Simulation summary

| Formula | Space group | System | Theory | Remark | Result | expt. |
|---|---|---|---|---|---|---|
| Ti3TaIn2 | P4/mmm | - | r2SCAN | - | DOS at EF with SOC 0.45 per eV per atom | - |
| CaMn4Se8 | R-3m | - | r2SCAN | - | ΔHf -0.91 eV/atom | - |
| MgHg2ZnTe4 | P3m1 | +1.12% shear strain between [11-20] and [0001] | r2SCAN | - | energy relative to the unstrained structure 0.163 meV atom⁻¹; τ_shear 0.140 GPa | - |
| SrPtS3 | Pnma | - | r2SCAN | - | calculated bandgap 0.89 eV | - |
| V2Au | C2/m | - | r2SCAN | metallic, and in good metals electrons carry most of the heat | bulk modulus divided by modulus of rigidity 2.75; compressional wave velocity 4.53 km s⁻¹; transverse speed of sound 2.24 km s⁻¹; Debye sound velocity vD 2.52 km s⁻¹; Debye temp. 305 K; minimum lattice thermal conductivity κ_min 0.83 W m⁻¹ K⁻¹ | - |
| tetragonal TiVMo₆ | P4/mmm | - | PET-MAD-S 1.6 (machine-learned potential) | - | lowest zone-centre optic mode frequency (negative when imaginary) 142.1 1/cm | - |
| hexagonal BaAu₅ | P6/mmm | (0001) surface, terminated by half a layer of Au, with BaAu₂ beneath | r2SCAN | - | workfunction 4.00 eV | - |
| rhombohedral HgSiF₆ | R3̄ | - | r2SCAN | - | mean Hg Bader volume 17.8 Å^3; mean Si Bader volume 2.3 Å^3; mean F Bader volume 13.3 Å^3 | - |
| trigonal Ba₂NiAg₃Si₂ | P3m1 | - | HSE06 | without LO-TO splitting | top zone-centre optical mode 270 1/cm | - |
| trirutile MnSb₂O₆ | - | - | r2SCAN | not the ground state | electronic density of states near the Fermi level (within about 0.4 eV) 0.123 states/eV per atom; spin polarisation near the Fermi level 85.90 %; largest local spin magnetic moment μ_spin 4.437 μ_B | MnSb2O6 (P321): ordered moment 4.12 μB (for Mn, 6 K, neutron powder diffraction) |
| orthorhombic Pb₆CdTeO₁₀ | C222₁ | (110) surface, Pb-terminated, with half a layer of Pb₂O₂ and O beneath | r2SCAN | - | outward displacement of the outermost Pb atoms relative to the slab centre -0.27 angstrom | - |
| amorphous Si₀.₅₄₈N₀.₄₅₂:H (38 at.% H, 1.779 g/cm3) | - | - | r2SCAN+rVV10 | a learned potential made the glass | harmonic phonon specific heat at 100 K 0.271 J/g·K; harmonic phonon specific heat at 150 K 0.436 J/g·K; harmonic phonon specific heat at 200 K 0.594 J/g·K; harmonic phonon specific heat at 250 K 0.742 J/g·K; harmonic phonon specific heat at 300 K 0.873 J/g·K; harmonic phonon specific heat at 400 K 1.08 J/g·K | - |
| BaGeTeO6 | P-6c2 | - | r2SCAN | - | average net Bader charge per Ba atom 1.71 e; average net Bader charge per Ge atom 2.53 e; average net Bader charge per Te atom 3.41 e; average net Bader charge per O atom -1.27 e | - |
| tetragonal Cu₃Al | I4/mmm | - | PBEsol | - | ΔHf -0.20 eV/atom | Cu3Al (phase not stated): formation enthalpy -16.8 kcal/mol (298 K) |
| rhombohedral Gd₆WO₁₂ | R3̄ | - | r2SCAN | without scattering by spins | phononic thermal conductivity κph parallel to the crystallographic a axis at 300 K from the BTE at the r2SCAN level 3.64 W m⁻¹ K⁻¹; κ_lat,b (300 K, BTE, r2SCAN) 3.64 W m⁻¹ K⁻¹; lattice thermal conductivity κL in the c direction at 300 K from the phonon BTE with the r2SCAN functional 4.78 W m⁻¹ K⁻¹; isotopically pure average lattice thermal conductivity at 300 K (r2SCAN, BTE) 4.03 W m⁻¹ K⁻¹; largest principal value of the r2SCAN BTE lattice thermal conductivity tensor at 300 K 4.78 W m⁻¹ K⁻¹ | - |
| In3AlP4 | P-43m | - | r2SCAN | - | theoretical density 4.23 g/cc; energy relative to competing phases 9 meV atom⁻¹; E_coh per atom 3.50 eV/atom | - |
| K3TaO4 | Fmm2 | - | r2SCAN | - | CBM effective mass 0.60 m_e | - |
| C4H14F2N2O10P2U2 | P-1 | - | r2SCAN+rVV10 | - | mean F Bader volume 13.4 Å^3 | - |
| Sr2.2Ba0.8V2O8 | R-3m | random alloy | HSE06 | The cell didn't keep the structure that is given, since the atoms of one kind of site moved 0.18 Å together, so its values are those of a distorted form | calculated band gap with SOC 5.33 eV; calculated direct band gap 5.56 eV | - |
| amorphous TaSiHfOx (Ta:Si:Hf = 46:36:18) | - | - | r2SCAN+rVV10 | a learned potential made the glass | density (d) 5.814 g/cc; tensile modulus 78.924 GPa; mean coordination of the cations 4.995; mean nearest-neighbour bond distance 1.873 angstrom; ΔEf -3.088 eV/atom | - |
| K2NaIrO6 | Fm-3m | - | r2SCAN | - | volume per atom 14.2 Å³ per atom | - |
| Mg2VO3 | I4/mmm | - | HSE06 | - | largest site-resolved magnetic moment 2.17 μ_B; saturation magnetic polarisation Js 0.00 T; energy by which FM order is favored over the best competing order -214 meV per magnetic atom | - |
| monoclinic TaSe₃ | P2₁/m | - | optB86b-vdW | - | area-normalized exfoliation energy 28.2 meV/Å^2 | - |
| orthorhombic AgCuS | Pnma | copper vacancy defect, in the growth that favours it most | r2SCAN with HSE06 band edges | - | formation energy (EF = Eg/2) 0.04 eV | - |